Calculated properties

r2SCAN predicts that AtAu4Cs7 (Cm) has a density of states at the Fermi level with spin-orbit coupling of 0.74 per eV per atom.

HSE06 gives Ca2CuZn2Sb3 (P63/mmc) a calculated minimum vertical gap between the valence and conduction bands of 0.31 eV, a calculated band gap in the presence of spin-orbit coupling of 0.10 eV and a calculated smallest same-k valence-to-conduction gap with SOC of 0.10 eV.

GW (G0W0@r²SCAN) predicts that O8SnTi3 (P2) has a calculated minimum vertical gap between the valence and conduction bands of 4.37 eV, a renormalisation factor Z at the valence-band maximum of 0.74, a QP weight at the CBM of 0.75, a calculated band gap in the presence of spin-orbit coupling of 4.16 eV and a calculated smallest same-k valence-to-conduction gap with SOC of 4.37 eV.

r2SCAN gives CuYZr (P4/nmm) an ε″ (interband, 3 eV) of 12 and an ε″ (interband, 5 eV) of 7.5.

PBEsol predicts that the F6HgPb2 (001) surface (Immm) (12.2 Å film) has an E_vac − E_VBM of 6.32 eV.

HSE06 + spin-orbit coupling predicts that p-type carriers in Al2F2O8P2Sr (P212121) (remark: The holes are so heavy that they may hop rather than move in bands, which the calculation assumes) has a Seebeck coefficient (1e+18 cm⁻³ doping, 600 K) of 808 uV/K, a Seebeck coefficient (1e+19 cm⁻³ doping, 600 K) of 609 uV/K, a Seebeck coefficient (1e+20 cm⁻³ doping, 600 K) of 411 uV/K and a Seebeck coefficient (1e+21 cm⁻³ doping, 600 K) of 215 uV/K.

r²SCAN+U predicts that yaroshevskite (Cl2Cu9O18V4) has a Bader volume averaged over Cu sites of 10.6 Å3, a Bader volume averaged over V sites of 7.5 Å3, a Bader volume averaged over O sites of 14.0 Å3 and a Bader volume averaged over Cl sites of 30.5 Å3.

r2SCAN gives AlAu3Ca2Zn4 (P-4m2) an intensity reflection coefficient at 450 nm of 67 %, an intensity reflection coefficient at 550 nm of 74 %, an intensity reflection coefficient at 633 nm of 75 % and an intensity reflection coefficient at 650 nm of 74 %.

r²SCAN+rVV10 predicts that AgGe3Te4 (Imm2) has an absorption cross section per unit volume of a small sphere in water from 400 to 700 nm of 9.0 μm²/μm³ and an absorption cross section per unit volume of a small sphere in water from 700 to 1350 nm of 2.7 μm²/μm³.

HSEsol gives MnSO4 (Cmcm) a maximum atom-resolved spin moment of 4.627 μB. As measured, MnSO4 (Cmcm) has an ordered moment of 4.8 μB (for Mn, 4.2 K, neutron powder diffraction).

SevenNet-0 (machine-learned potential) predicts that ordered MgS0.8Te0.2 (I-4m2) has a c44 of 19.60 GPa, a VRH Poisson's ratio of 0.339, an isotropic aggregate VP of 5.184 km s⁻¹, a polycrystalline shear wave velocity of 2.559 km s⁻¹ and a Debye temperature from elastic constants of 292.3 K.

r2SCAN gives Co3ErGa2 (P6/mmm) a Bader volume averaged over Er sites of 15.4 Å3, a Bader volume averaged over Co sites of 14.0 Å3 and a Bader volume averaged over Ga sites of 15.0 Å3.

r²SCAN+U gives CrGaO6Te (P42nm) (at 600 K) a phonon frequency at which cumulative κ_lat reaches 50% of the total of 93 cm⁻¹ and a phonon frequency at which cumulative κ_lat reaches 90% of the total of 201 cm⁻¹.

r²SCAN+rVV10 gives C10H26Cl2MgN6O8 (P-1) an E_hull of 100 meV atom⁻¹, a crystal binding energy relative to isolated atoms of 4.32 eV/atom and a density ρ of 1.57 g/cm^3.

r2SCAN predicts that AlSnV4 (P3m1) has a r.m.s. velocity on the Fermi surface of 2.67 10⁵ m/s, an a-axis plasma energy ħω_p of 3.06 eV, an ωp,b of 3.06 eV and a ħω_p,c of 2.15 eV.

r2SCAN gives MnCo2GaN (P4/mmm) an intensity reflection coefficient at 450 nm of 42 %, an intensity reflection coefficient at 550 nm of 43 %, an intensity reflection coefficient at 633 nm of 47 % and an intensity reflection coefficient at 650 nm of 48 %.

SCAN gives Cl6Fr2KSc (Fm-3m) a calculated smallest valence-to-conduction band gap at the same k-point of 4.601 eV.

r²SCAN + spin-orbit coupling gives p-type carriers in AuI7Pb2 (P-1) (remark: The undoped crystal's own electrons and holes change the coefficient by 10 μV/K or more up to 10¹⁸ per cm³ at 600 K and up to 10¹⁹ at 900 K, and the second set's often at heavier doping and lower temperature too. Those values, of which some even have their sign reversed, hang on the gap, and on giving electrons and holes the same relaxation time. r2SCAN usually makes a gap too narrow. HSE06 gives these bands a gap of 1.29 eV) a maximum S²σ/τ at room temperature of 9.8 ×10¹⁰ W/(m K² s), a maximum S²σ/τ at 600 K of 20 ×10¹⁰ W/(m K² s) and a maximum S²σ/τ at 900 K of 24 ×10¹⁰ W/(m K² s).

r2SCAN gives cadmium diphosphide (CdP2) (P63/mmc) a near-Fermi-level density of states (DOS, window half-width ≈ 0.2 eV) of 0.146 states/eV per atom.

r²SCAN with HSE06 band edges gives a cadmium vacancy (VCd) in AsCdPSi (Cc) a zero-phonon line for electron capture in charge state +2 of 1.37 eV, a reorganisation energy λ for electron capture by a centre of charge +2 of 0.45 eV, a luminescence peak if a centre of charge +2 captures an electron radiatively of 0.92 eV and a FWHM at room temperature of the luminescence from electron capture by a centre of charge +2 of 0.37 eV.

r²SCAN + spin-orbit coupling predicts that n-type conduction in h-tungsten trioxide (P6/mmm) (remark: The undoped crystal's own electrons and holes change the coefficient by 10 μV/K or more up to 10¹⁸ per cm³ at 900 K, and the second set's often at heavier doping and lower temperature too. Those values hang on the gap, and on giving electrons and holes the same relaxation time. r2SCAN usually makes a gap too narrow. HSE06 gives these bands a gap of 1.68 eV) has a maximum S²σ/τ at room temperature of 18 ×10¹⁰ W/(m K² s), a maximum S²σ/τ at 600 K of 39 ×10¹⁰ W/(m K² s) and a maximum S²σ/τ at 900 K of 58 ×10¹⁰ W/(m K² s).

r²SCAN+rVV10 predicts that Br6Ga2InY (R3) has a mean Bader charge on yttrium atoms of 2.08 e, a mean Bader charge on indium atoms of 0.77 e, a mean Bader charge on gallium atoms of 0.69 e and a mean Bader charge on bromine atoms of -0.70 e.

HSE06 gives an aluminum substitutional on zinc (AlZn) in CsTe3TmZn (Cmcm) (remark: further charges may be stable; 4f levels left out) an ε(−1/+1) − Ev of 2.00 eV and an Ec − ε(−1/+1) of 0.09 eV.

r²SCAN + spin-orbit coupling gives K4Ti2(O2)2F8·H2O (C2/c) a valence-band spin splitting of 0.00 meV, an α (VB spin splitting) of 0.00 eV Å, a conduction-band spin splitting Δc of 0.00 meV and a conduction band spin splitting parameter αc of 0.00 eV Å.

r²SCAN+rVV10 shifted to the HSE06 gap gives C12H9NO4 (P-1) an absorption threshold for vertical transitions at α = 1 μm⁻¹ of 3.90 eV, a calculated E_onset − Eg of 0.05 eV, an absorption threshold for vertical transitions at α = 10 μm⁻¹ of 4.43 eV, an α at 589 nm (direct transitions only) of 0.00 per μm and a theoretical maximum power conversion efficiency of a 0.5 μm thick solar cell from direct absorption of 0.1 %.

MACE-MPA-0 (machine-learned potential) predicts that CNiPtY2 (P4/mmm) (remark: without LO-TO splitting) has a highest Γ-point phonon frequency of 831 cm⁻¹.

r2SCAN predicts that ordered Ga0.4Sc0.6N (R3m) has a lowest Γ-point phonon frequency excluding acoustic modes (imaginary reported as negative) of 57.69 cm⁻¹, a mean high-frequency relative permittivity of 6.152, a directionally averaged long-wavelength refractive index of 2.480 and a Δn (ne − no) of -0.066.

r2SCAN gives AuCrS4 (P2/m) an electron density-of-states effective mass of 1.3 m₀, an effective density of states in the conduction band at room temperature of 3.6e+19 cm⁻³, an energy difference from the first conduction band to the next with the same spin of 0.04 eV, a valence-band hole effective mass of 0.59 m₀, a valence-band density-of-states effective mass of 0.60 m₀ and an effective DOS Nv (T = 300 K) of 1.2e+19 cm⁻³.

r²SCAN+rVV10 predicts that CaCl6Cs2Sr (Fm-3m) has an electron density-of-states effective mass of 0.41 m₀, an effective density of states in the conduction band at room temperature of 6.5e+18 cm⁻³, a ΔE to next CB of 0.30 eV, a valence-band hole effective mass of 2.6 m₀, a valence-band density-of-states effective mass of 9.5 m₀ and an effective DOS Nv (T = 300 K) of 7.4e+20 cm⁻³.

r2SCAN predicts that BaRhZn (P4/nmm) has a Bader volume averaged over Ba sites of 39.0 Å3, a Bader volume averaged over Rh sites of 22.4 Å3 and a Bader volume averaged over Zn sites of 26.4 Å3.

r2SCAN predicts that a tungsten–oxygen defect pair (W_Hf–O_i) in m-hafnium oxide (remark: the host may rearrange around W_Hf–O_i(-3); the host may rearrange around W_Hf–O_i(-4)) has an ε(−4/−3) − Ev of 4.77 eV.

HSE06 + spin-orbit coupling predicts that BaSrBi2O6 (P21) has an intrinsic carrier concentration ni at T = 600 K of 4.7e+15 cm⁻³ and an intrinsic carrier concentration ni at T = 900 K of 2.3e+17 cm⁻³.